Simulation summary

With r2SCANh, we obtain for wurtzite ZnO (biaxial ε∥ = -1.2%, (10-10) plane) a computed band gap of 2.11 eV. As measured, unstrained ZnO (P63mc) has a band gap of 3.4 eV.
With PBEsol, we obtain for CsRb2LaI6 in R3 an average volume per atom of 54.1 A^3/atom.
Calculations on InHfSe2 in R3m with r2SCAN+rVV10 yield a wavelength of the reflectance dip of 680 nm and a reflectance at the dip of 19 %.
With r2SCAN, we obtain for Ba4Pd2O in I4/mmm a Ba 5p electron count per atom (filled states) of 5.9, a Ba 5p-band center vs. EF (occupied states) of -14.15 eV, a Pd 4d electron count per atom (filled states) of 9.7, a Pd 4d-band center vs. EF (occupied states) of -2.51 eV, an O 2p electron count per atom (filled states) of 5.3 and an O 2p-band center vs. EF (occupied states) of -3.64 eV.
With r2SCAN, we obtain for RhSbTe in Pca21 a single-crystal elastic constant C44 of 60.9 GPa, a single-crystal elastic constant C55 of 61.8 GPa and a single-crystal elastic constant C66 of 60.9 GPa.
With r2SCAN, we obtain for Na2Fe2OSe2 in I4/mmm a u_rms of Na along c at 298 K of 0.118 Å, a root mean square atomic displacement (Na, ⊥ c, 298 K) of 0.127 Å, a u_rms of Fe along c at 298 K of 0.115 Å, a root mean square atomic displacement (Fe, ⊥ c, 298 K) of 0.096 Å, a u_rms of O along c at 298 K of 0.109 Å and a root mean square atomic displacement (O, ⊥ c, 298 K) of 0.085 Å.
With r2SCAN, we obtain for La2Zn3Sn in Fmmm a Js of 0.064 T and a DOS spin polarization at EF of 25 %.
With r2SCAN+rVV10, we obtain for K2Sc2ZrTe6 in C2/m a K 3p electron count per atom (filled states) of 6.0, a barycentre of the filled part of the K 3p band referenced to the valence band edge Ev of -14.44 eV, a Sc 3d electron count per atom (filled states) of 1.7, a Zr 4d electron count per atom (filled states) of 2.7, a Te 5s electron count per atom (filled states) of 1.8 and a barycentre of the filled part of the Te 5s band referenced to the valence band edge Ev of -10.77 eV.